DFT results

We ran r²SCAN+rVV10 on NbC2O4 [P-1] and found that its atomic volume is 14.3 Å³ per atom. We ran PBE on Co3NbB2 [#166] and found that its formation energy from the elements is -0.48 eV/atom. We ran PET-MAD-S 1.6 (machine-learned potential) on TiWAl2 [P4/mmm] and found that its lowest q = 0 optical phonon frequency ν_opt (minus sign if imaginary) is 132.0 cm⁻¹. When In2GaNAs2 [I-4m2] is calculated with PBE, the atomic volume is 22.6 Å³ per atom. When K3SeS2 [#189] is calculated with r²SCAN+rVV10, the formation energy from the elements is -1.11 eV/atom. We ran PBEsol on Li2GeWO6 [#146] and found that its density is 6.42 g cm⁻³. We ran r²SCAN on CuK4O4 [#114] (remark: the magnetic order is undecided) and found that its magnetic moment is 0.33 Bohr magnetons per atom. We ran HSE06 on RbHgI3 [Ama2] and found that its calculated direct band gap is 2.46 eV. When thiogallate-type Al2CdSe4 is calculated with PBEsol+D3, the conduction-band effective mass is 0.18 m_0. When W2Ni3Be [P63/mmc] is calculated with PBE, the formation energy from the elements is -0.13 eV/atom. We ran self-consistent phonons (a learned potential corrected by r²SCAN, on DFT's structure as the potential relaxed it when warm) on AlKF4 [#189] (temperature: 300) and found that its onset temperature of phonon stability (SCPH, ML potential corrected to r²SCAN) is 640 K. When vacancy-ordered double perovskite Cs2SnCl6 [Fm-3m] (at 6 GPa) is calculated with PBEsol, the lowest q = 0 optical phonon frequency ν_opt (minus sign if imaginary) is 68.95 cm⁻¹, the lattice thermal conductivity at 300 K, averaged over x, y and z is 1.687 W/(m·K) and the orientation-averaged phonon thermal conductivity at 300 K for isotopically pure material is 1.703 W/(m·K). When Al3PSb2 [#119] is calculated with PBEsol, the lattice constant a is 4.196 Å, the c-axis length is 17.77 Å, the density is 3.773 g cm⁻³, the mean nearest-neighbor separation is 2.539 Å, the minimum distance from Sb to its nearest neighbors is 2.634 Å and the largest Sb–ligand distance in the first coordination shell is 2.635 Å. When AlCuRu2 [#25] is calculated with r²SCAN, the lowest q = 0 optical phonon frequency ν_opt (minus sign if imaginary) is 92.56 cm⁻¹. When MoTaNbC3 [I4mm] is calculated with PBEsol (remark: without LO-TO splitting), the highest Γ-point phonon frequency is 674 cm⁻¹. We ran r²SCAN on Ca4GeN4 [P-43n] and found that its formation energy from the elements is -0.94 eV/atom. We ran vdW-DF-cx on ZrCl [#166] and found that its energy of exfoliation is 17.6 meV/Å². We ran r²SCAN on Re3Sc2Si4 [#14] and found that its calculated VBM–CBM gap is 0.00 eV. When Mg2SrSb2 [#164] (+1% biaxial strain parallel to (0001)) is calculated with r²SCAN, the atomic volume is 30.9 Å³ per atom. Experiment gives unstrained Mg2SrSb2 (P-3m1) a volume of 29.96 Å³/atom (diffraction). When Fe4NiP [Cmcm] is calculated with r²SCAN, the atomic volume is 11.7 Å³ per atom. When TlRbCl [#63] is calculated with r²SCAN+rVV10, the density is 5.31 g cm⁻³, the ΔE vs. competing phases is 102 meV/atom, the cohesive energy (E_coh) is 2.92 eV/atom and the D(E_F) is 0.22 per eV per atom. When NO2IrF6 [#10] is calculated with r²SCAN+rVV10, the atomic volume is 12.4 Å³ per atom. When antiperovskite Ca3PbO [Pm-3m] is calculated with r²SCAN+rVV10, the formation energy from the elements is -1.80 eV/atom. When PbFe2O4·H2O [#8] is calculated with r²SCAN+rVV10, the formation energy from the elements is -1.38 eV/atom.